First-principles data

crystal	space group	system	theory	volume [Å³ per atom]	experimental value
CaNiSn3	I4mm	-	r2SCAN+SOC	24	-
K2NiF4-type calcium orthosilicate	-	-	PBEsol	11	Ca2SiO4 (P21/c): volume = 12.32 Å³/atom (diffraction)
intermetallic PtSn2	Pnnm, #58	-	r2SCAN	24	PtSn2 (Fm-3m): volume = 22.19 Å³/atom (diffraction)
MgCdZn2S3Se	Cm, #8	-	HSE06	23	-
Zr2PN	P6_3/mmc, #194	-	r2SCAN	15	-
barium nickel chloride BaNi2Cl6	P2_1/m, #11	-	r2SCAN+U	24	-
ilmenite-type ZnGeO3	R-3	-	SevenNet-0 (machine-learned potential)	10	-
intermetallic Mg5MoRh6	Immm, #71	-	r2SCAN	15	-
Pb2Ta2O7 (lead pyrotantalate)	C2, #5	-	r2SCAN	14	-
molybdenum rhenium tin sulfide Mo2ReSnS8	Pmm2, #25	Pmm2 ordering, 57% unlike pairs	r2SCAN+D3(BJ)	19	-
LuPdGa	P-62m	-	r2SCAN	19	-
La2SbSe	Fd-3m	-1.2% biaxial strain in the (001) plane	r2SCAN	31	-
hafnium zirconium antimonide Hf2ZrSb	Cmcm, #63	-	r2SCAN	23	-
KCr(C2O4)2·2H2O	C2/m, #12	-	r2SCAN+U	12	volume = 11.79 Å³/atom (298 K, diffraction)
Cd2SeTe	I-42d, #122	-	BLYP	35	-
Ta11NbCr4	Pm-3m	-	r2SCAN	16	-